Sr9Ni7O21 in R-3c by r2SCAN+U => B_0 117 GPa
rhombohedral LaCuO3, (0001) in-plane biaxial strain of +1% by r2SCAN => near-Fermi-level density of states (DOS, window half-width ≈ 0.2 eV) 0.259 states/eV per atom, strain energy 1.848 meV/atom, half-trace of the in-plane stress tensor (compression negative) 2.774 GPa
BaSnO3(110) [Pm-3m] deposited on ZrGeTe4(010) [Cmc2_1] by r2SCAN+rVV10 => ideal work of separation (W_sep) 0.47 J/m^2, minimum interfacial distance 2.43 Å, interfacial dipole 0.12 eV
ordered Sn0.5Si0.5Pb3 in Amm2 by PET-OMAD-S (machine-learned potential) => B_0 37 GPa
LaAu6Al3 in P1 by r2SCAN => reflectance at a wavelength of 450 nm 55 %, reflectance at a wavelength of 550 nm 59 %, reflectance at a wavelength of 633 nm 63 %, reflectance at a wavelength of 650 nm 64 %
KTaN2 in Fd-3m by HSE06+BSE => median energy of optical excitations 3.981 eV
spinel Na2WO4 by r2SCAN+rVV10 => density 5.29 g/cm3, energy relative to the most stable decomposition products -73 meV/atom, atomisation energy per atom 5.51 eV per atom
CaPdN in P4_2/mmc by r2SCAN => unscreened plasma frequency 4.41 eV, √⟨v_F²⟩ 5.52 ×10⁵ m/s, ρλ 14.0 ×10⁻¹⁶ Ω m², minimum plasma frequency 1.14 eV, largest principal value of ω_p 5.34 eV, resistivity scaling figure of merit ρλ for the best axis 9.54 ×10⁻¹⁶ Ω m²
Ba2CuZrSe5 in Cmc2_1 by r2SCAN+rVV10 => density of states at the Fermi level 0.42 per eV per atom
Ca2TiPt4Ge3 in P-4m2 by r2SCAN => volume-normalized absorption cross section of a small nanosphere in water (400–700 nm) 18 μm²/μm³, volume-normalized absorption cross section of a small nanosphere in water (700–1350 nm) 6.9 μm²/μm³
CdAl4Sb4S in R3m, at 600 K by r2SCAN+rVV10 => phononic part of the thermal conductivity 5.3 W/m-K, κ_L (isotopically pure) 5.4 W/m-K, lattice thermal conductivity of a polycrystal with 100 nm grains 3.3 W/m-K, lattice thermal diffusivity α_L 3.7 mm²/s, volumetric heat capacity at constant volume 1.43 MJ/(m³ K), specific-heat-weighted anharmonic phonon linewidth in percent of frequency 1.9
ordered TiSi1.25Ge0.75 in Cm by PBEsol => B_0 133 GPa
BaRhSbO6 in P312 by r2SCAN => average phonon frequency of the Ba atoms 87 cm-1, average phonon frequency of the Rh atoms 267 cm-1, average phonon frequency of the Sb atoms 215 cm-1, average phonon frequency of the O atoms 432 cm-1
Zr2Co in I4/mcm by optB86b-vdW => calculated electronic band gap 0.00 eV; vs expt.: band gap = 0 eV (a metal, no gap)
L10 VPt, +2% [001] uniaxial strain by PBEsol => lowest zone-center optical phonon frequency (negative if imaginary) 166.5 cm-1
Y2CuAl in Amm2 by r2SCAN => volume-normalized absorption cross section of a small nanosphere in water (400–700 nm) 28 μm²/μm³, volume-normalized absorption cross section of a small nanosphere in water (700–1350 nm) 6.0 μm²/μm³
Ti2P in Pnma by r2SCAN => average volume per atom 14.7 Å3/atom; vs expt.: Ti2P (P-62m): volume = 14.75 Å³/atom (diffraction)
Ga2Se2Te in C2/m by BEEF-vdW => calculated electronic band gap 0.00 eV
Nd3NiAlS7 in P6_3 by r2SCAN => ⟨q_Bader⟩(Nd) 1.99 e, ⟨q_Bader⟩(Ni) 0.82 e, ⟨q_Bader⟩(Al) 2.36 e, ⟨q_Bader⟩(S) -1.31 e
Hf5OsSb2 in I4/mcm, (310) facet by r2SCAN => surface energy per unit area 1.44 J/m^2
chalcopyrite CuBSe2 by HSE06 => calculated minimum direct energy gap 2.39 eV, calculated band gap with SOC 2.35 eV
TlNpO3 in P4/mbm by r2SCAN+U => hull distance 42 meV/atom, density 9.94 g/cm3
SrCu3Ge2 in P6_3/mmc, neutral germanium monovacancy, 36-atom supercell by r2SCAN => near-Fermi-level density of states (DOS, window half-width ≈ 0.4 eV) 0.391 states/eV per atom
P6422 TaSi2(0001) on P-1 In4Sn3O12(001) by r2SCAN+rVV10 (remark: this method failed a lab check: work of separation) => ideal work of separation (W_sep) 2.33 J/m^2